Ga2AlAs3 in I-4m2, no. 119 was studied in DFT (r2SCAN), where its hole mass (harmonic mean over directions) equals 0.169 m_e.
cassiterite (SnO2) (biaxially strained by -1.5% in the (001) plane) was studied in DFT (PBEsol), where its hole mass (harmonic mean over directions) equals 1.367 m_e, its shear modulus (Hill average) equals 88.89 GPa, its Young's modulus (Hill average) equals 234.0 GPa, its elastic constant C11 equals 250.3 GPa and its elastic constant C12 equals 190.5 GPa. As measured, unstrained SnO2 (P42/mnm) has a shear modulus of 101.7 GPa, a Young's modulus of 236 GPa (298 K) and a C12 of 177.2 GPa (single crystal). As measured, unstrained SnO2 (cassiterite (rutile structure), P42/mnm) has a C11 of 261.7 GPa (298 K).